Computed values

In2TeO6 (space group P42/mnm) by r2SCAN → electron effective mass m* 0.23 m₀
hcp Mg (space group P63/mmc) by r2SCAN → volume 22.6 A^3/atom; vs lab value: volume 23.24 Å³/atom (diffraction)
Zr6CSn (space group R-3) by PBEsol → min. optical phonon freq. at Γ (imag. as negative) 69.96 cm^-1
(10-11)-oriented ScAlCO surface (space group R-3m), terminated by a half-occupied layer of Sc, with O beneath, from the bulk band edges by r2SCAN → surface electron affinity (EA) 2.21 eV
SrSbO2Cl (space group Cmcm) by r2SCAN → E above hull 0.0 meV/atom, atomisation energy per atom 4.58 eV per atom, volumetric mass density 4.89 g cm⁻³, energy of formation including the spin-orbit interaction -2.312 eV per atom
Ca-Li-Bi compound CaLiBi (space group P63/mmc) by r2SCAN → volumetric mass density 5.423 g cm⁻³, average distance from each atom to its closest neighbor 2.974 Å, lattice parameter a 4.784 Å, lattice parameter c 7.909 Å, mean distance d_avg of the 3 nearest atoms from the Li site 2.762 Å
thallium manganese tin bromide (Tl3Mn2SnBr9) (space group P-3m1) by r2SCAN+U+rVV10 shifted to the HSE06 gap → photon energy at which the direct absorption coefficient reaches 1 μm⁻¹ 3.47 eV, calculated energy difference ΔE (absorption onset minus band gap) 0.38 eV, photon energy at which the direct absorption coefficient reaches 10 μm⁻¹ 3.52 eV, absorption coefficient at 589 nm from direct transitions 0.00 per μm, photovoltaic efficiency limit of a 0.5 μm film from direct optical transitions 1.3 %
bismuth iridium molybdenum oxide (Bi5Ir3Mo12O48) (space group R3) by r2SCAN → volumetric mass density 4.26 g cm⁻³, energy relative to competing phases 37 meV/atom, atomisation energy per atom 5.28 eV per atom
(10-11)-oriented hcp Hf surface by r2SCAN → surface energy per unit area 1.96 J/m²
sodium magnesium cobalt fluoride (NaMgCo2F8) (space group Cmmm) by r2SCAN+U shifted to the HSE06 gap → calculated energy difference ΔE (absorption onset minus band gap) 0.04 eV, photon energy at which the direct absorption coefficient reaches 10 μm⁻¹ 0.61 eV, absorption coefficient at 589 nm from direct transitions 0.064 per μm
palladium indium antimonide (Pd6In2Sb) (space group P-62m) by r2SCAN → plasma frequency 4.88 eV, root mean square (RMS) electron velocity on the Fermi surface 6.75 ×10⁵ m/s, figure of merit ρ_0λ 15.1 ×10⁻¹⁶ Ω m², lowest Drude plasma frequency 4.75 eV, maximum plasma energy ħω_p 5.12 eV, ρλ product along the best axis 12.6 ×10⁻¹⁶ Ω m²
Mg-In-Ga compound Mg3InGa12 (space group P4/mmm) by r2SCAN → unscreened plasma energy of the conduction electrons 8.53 eV, smallest eigenvalue of the unscreened plasma frequency tensor 7.81 eV, energy of the lowest plasmon mode 13.41 eV, Q_LSP (−ε′/ε″) at 633 nm 2.4, solar absorptance of an opaque sample 10 %, luminous transmittance of a 10 nm thick film 10 %
silver platinum oxide (Ag2Pt2O7) (space group Fd-3m) by r2SCAN → absorption cross section per unit volume of a small sphere in water from 400 to 700 nm 18 μm²/μm³, absorption cross section per unit volume of a small sphere in water from 700 to 1350 nm 12 μm²/μm³
MgFeP2O7 (space group P-1) by HSE06 → calculated direct gap E_g^dir 4.32 eV
sodium thallium osmium oxide (Na3Tl3OsO8) (space group C2/m) by r2SCAN → net magnetization 0.00 Bohr magnetons per atom
Bi3SbSe6 (space group P21/m) by r2SCAN+rVV10 → minimum antimony–selenium bond distance d_min 2.63 Å, minimum bismuth–selenium bond distance d_min 2.74 Å
sodium scandium bromide (Na3ScBr6) (space group P-31c), (0001) surface plane, 19.4 Å film by HSE06 → calculated lowest direct band-gap energy E_dir 4.570 eV
strontium tin nitride (Sr3SnN) (space group Cmmm) by r2SCAN+rVV10 → CIE 1976 lightness 68, CIE a* 0.00, b* value -4, metric chroma C*_ab 4
Y-Mg-Ir compound Y3MgIr8 (space group R3m) by r2SCAN → unscreened plasma energy of the conduction electrons 2.80 eV, smallest eigenvalue of the unscreened plasma frequency tensor 2.66 eV, energy of the lowest plasmon mode 14.65 eV, Q_LSP (−ε′/ε″) at 633 nm 0.31, solar absorptance of an opaque sample 33 %, luminous transmittance of a 10 nm thick film 12 %
samarium manganese titanium oxide (Sm2MnTiO6) (space group P21/c) by r2SCAN+U → volumetric mass density 6.82 g cm⁻³, energy relative to competing phases -10 meV/atom
indium sulfide (InS) (space group R-3m) by PBEsol+D3(BJ) → calculated bandgap 0.61 eV; vs lab value: InS (orthorhombic, Pnnm): band gap 1.9 eV
W3Te2Se4 (space group P-6m2) by r2SCAN+rVV10 and r2SCAN → peak center of the strongest Raman line 184 cm^-1, percentage share of the strongest Raman line in the spectrum's area 73, scattering efficiency of the strongest Raman line 6300 ×10⁻⁹ per cm per sr, Raman efficiency summed over all modes 8500 ×10⁻⁹ per cm per sr, mean ε_∞ 12.41
gadolinium indium gallium selenide (GdIn6GaSe20) (space group P1) by r2SCAN+rVV10 (remark: the magnetic order is undecided) → maximum local moment m_max 6.97 Bohr magnetons, saturation magnetisation μ_0M_s 0.10 T, lowest energy among non-FM spin configurations, referenced to FM 0.0 meV per magnetic atom
chalcopyrite ZnGeP2 (space group I-42d), free carriers (electrons) by HSE06 with spin–orbit coupling → thermoelectric power at 900 K and a carrier density of 1e+18 cm⁻³ -683 μV/K, thermoelectric power at 900 K and a carrier density of 1e+19 cm⁻³ -486 μV/K, thermoelectric power at 900 K and a carrier density of 1e+20 cm⁻³ -296 μV/K, thermoelectric power at 900 K and a carrier density of 1e+21 cm⁻³ -144 μV/K